Calculated properties

We ran r2SCAN+rVV10 on cubic NbTe2 (Fd-3m, #227) (remark: the magnetic order is undecided) and found that its largest atomic moment is 0.07 μB, its magnetisation is 0.01 T, its size of the spin polarisation at Fermi level is 3 % and its lead of parallel spins over the best other order is 0.0 meV per magnetic atom.

When trigonal IrNiCs2O6 (P-3m1, #164) is calculated with r2SCAN meta-GGA, the largest atomic moment is 1.06 μB, the magnetisation is 0.00 T and the lead of parallel spins over the best other order is -21 meV per magnetic atom.

When hexagonal WTa2TiN4 (P-6m2, #187) is calculated with r2SCAN meta-GGA (remark: the magnetic order is undecided), the largest atomic moment is 0.22 μB, the magnetisation is 0.00 T, the size of the spin polarisation at Fermi level is 0.0 % and the lead of parallel spins over the best other order is -2 meV per magnetic atom.

When orthorhombic WIBr2 (Cmcm, #63) is calculated with r2SCAN+U+rVV10, the largest atomic moment is 2.01 μB, the magnetisation is 0.00 T and the lead of parallel spins over the best other order is -190 meV per magnetic atom.

We ran r2SCAN+U on orthorhombic Mn2Ca2O5 (Pbam, #55) and found that its largest atomic moment is 3.15 μB, its magnetisation is 0.00 T and its lead of parallel spins over the best other order is -79 meV per magnetic atom.

We ran GGA-PBE on hexagonal Ir3CeB2 (P6/mmm, #191) and found that its largest atomic moment is 0.56 μB, its magnetisation is 0.08 T, its size of the spin polarisation at Fermi level is 49 % and its lead of parallel spins over the best other order is 7 meV per magnetic atom.

When tetragonal AgBF5 (I-4, #82) is calculated with r2SCAN meta-GGA, the largest atomic moment is 0.38 μB, the magnetisation is 0.00 T and the lead of parallel spins over the best other order is -41 meV per magnetic atom.

We ran r2SCAN meta-GGA on orthorhombic CoCuNa4S4 (I222, #23) and found that its largest atomic moment is 2.45 μB, its magnetisation is 0.00 T and its lead of parallel spins over the best other order is -15 meV per magnetic atom.

We ran r2SCAN+U on cubic FeCsO2 and found that its largest atomic moment is 3.64 μB, its magnetisation is 0.00 T and its lead of parallel spins over the best other order is -399 meV per magnetic atom. As measured, FeCsO2 (Pbca) has an ordered moment of 3.9 μB (for Fe, neutron powder diffraction).

We ran r2SCAN+rVV10 on tetragonal PbEuSr2O (P4/mmm, #123) and found that its largest atomic moment is 6.75 μB, its magnetisation is 0.00 T, its size of the spin polarisation at Fermi level is 0.0 % and its lead of parallel spins over the best other order is -10 meV per magnetic atom.

When tetragonal MnThPN (P4/nmm, #129) is calculated with r2SCAN+rVV10, the largest atomic moment is 3.67 μB, the magnetisation is 0.00 T and the lead of parallel spins over the best other order is -502 meV per magnetic atom.

We ran r2SCAN meta-GGA on rhombohedral ZrEuN2 (R-3m, #166) and found that its largest atomic moment is 6.47 μB, its magnetisation is 0.00 T, its size of the spin polarisation at Fermi level is 0.0 % and its lead of parallel spins over the best other order is -21 meV per magnetic atom.